Calculations on Ba2Ru2Ge2C (space group No. 12) with HSE06 yield a calculated bandgap of 0.0 eV.

With r2SCAN, we obtain for VCrMnGe (space group F-43m) an incompressibility of 190 GPa.

Calculations on a neutral Se self-interstitial (Se_i) in MgZn4Se5 (space group No. 82) (supercell of 30 atoms) with HSE06 yield a calculated widest DOS gap near the Fermi level EF of 2.444 eV and a calculated gap between the highest occupied and lowest unoccupied levels of 2.444 eV.

With r2SCAN, we obtain for CoPt (space group No. 63) a Co local moment of 2.21 μ_B and a Pt local moment of 0.42 μ_B. Measurements on CoPt (CuAuI type, P4/mmm) find an ordered moment of 1.6 μB (for Co, atomically ordered). Measurements on CoPt (P4/mmm) find an ordered moment of 0.3 μB (for Pt).

Calculations on the Al-In pair (Al_Hf–In_Hf) in monoclinic hafnia (space group No. 14) with HSE06 (remark: the host may rearrange around Al_Hf–In_Hf(0)) yield an Eb for neutral pair from neutral constituents (positive = bound) of 1.75 eV.

Calculations on antisite Se on the S sublattice (Se_S) in Ag2MgSiSe3S (space group No. 8) (growth conditions most conducive to defect formation) with r2SCAN with HSE06 band edges (remark: Its formation energy is below zero at every Fermi level, so either the crystal takes up this defect in bulk, or a competing phase that would limit it isn't listed) yield a formation energy for EF in the middle of the band gap of -0.13 eV.

With r2SCAN, we obtain for Pd4InGaAl4 (space group No. 12) (at 9 GPa) a lowest ω_opt(Γ) (< 0 if imaginary) of 61.05 cm⁻¹.

With r2SCAN, we obtain for KTmS2 (space group R-3m) an elastic constant C11 of 105 GPa, an elastic constant C12 of 26.8 GPa, an elastic constant C13 of 26.2 GPa, an elastic constant C33 of 83.5 GPa, an elastic constant C44 of 30.7 GPa and an elastic constant C14 of 10.2 GPa.

With r2SCAN, we obtain for Zr2Ti (space group No. 63) a plasma frequency ωp of 3.04 eV, an RMS Fermi velocity of 2.94 ×10⁵ m/s, a ρ0 × λ of 17.2 ×10⁻¹⁶ Ω m², a ħω_p,min of 2.31 eV, a largest intraband plasma frequency of 3.39 eV and a resistivity–mean free path product along the best axis of 13.7 ×10⁻¹⁶ Ω m².

Calculations on cadmium gallium telluride (space group No. 166) with r2SCAN+D3(BJ) yield a lowest ω_opt(Γ) (< 0 if imaginary) of 16.43 cm⁻¹.

Calculations on mobile holes (h⁺) in Cu2MgIn2S5 (space group No. 8) with r2SCAN+SOC (remark: The undoped crystal's own electrons and holes change the coefficient by 10 μV/K or more up to 10¹⁹ per cm³ at 600 K and up to 10¹⁹ at 900 K, and the second set's often at heavier doping and lower temperature too. Those values, of which some even have their sign reversed, hang on the gap, and on giving electrons and holes the same relaxation time. r2SCAN usually makes a gap too narrow) yield an absolute Seebeck coefficient S(T = 600 K) at doping level N = 1e+18 cm⁻³ of 29 μV/K, an absolute Seebeck coefficient S(T = 600 K) at doping level N = 1e+19 cm⁻³ of 403 μV/K, an absolute Seebeck coefficient S(T = 600 K) at doping level N = 1e+20 cm⁻³ of 227 μV/K and an absolute Seebeck coefficient S(T = 600 K) at doping level N = 1e+21 cm⁻³ of 73 μV/K.

With r2SCAN+U, we obtain for NpO2(SO4) (space group No. 14) an onset of opposite-spin states below the top of the valence band of 0.10 eV and a spin splitting between the conduction band edges of 0.53 eV.

With r2SCAN+rVV10, we obtain for Rb3Pa2USe6 (space group No. 12) a net magnetic moment μ of 0.0 Bohr magnetons per atom.

With GFN1-xTB (tight binding), we obtain for 1T-platinum(IV) sulfide (space group No. 164) ((10-10)-plane biaxial strain: +3%) a lowest ω_opt(Γ) (< 0 if imaginary) of -325.2 cm⁻¹.

Calculations on SnRuSbO6 (space group No. 102) with r2SCAN yield an incompressibility of 223 GPa.

Calculations on Zr3Ni4Bi4 (space group No. 121) with r2SCAN yield a maximum longitudinal piezoelectric modulus e of 0.18 C/m2, a largest longitudinal piezoelectric modulus d of 1.6 pC/N, a highest piezoelectric d constant for shear deformation of 3.0 pC/N, a magnitude of the piezoelectric charge constant under hydrostatic pressure of 0.0 pC/N, a maximum longitudinal piezoelectric voltage coefficient of 7.5 mV m/N and a largest squared electromechanical coupling coefficient for thickness vibration of 0.1 %.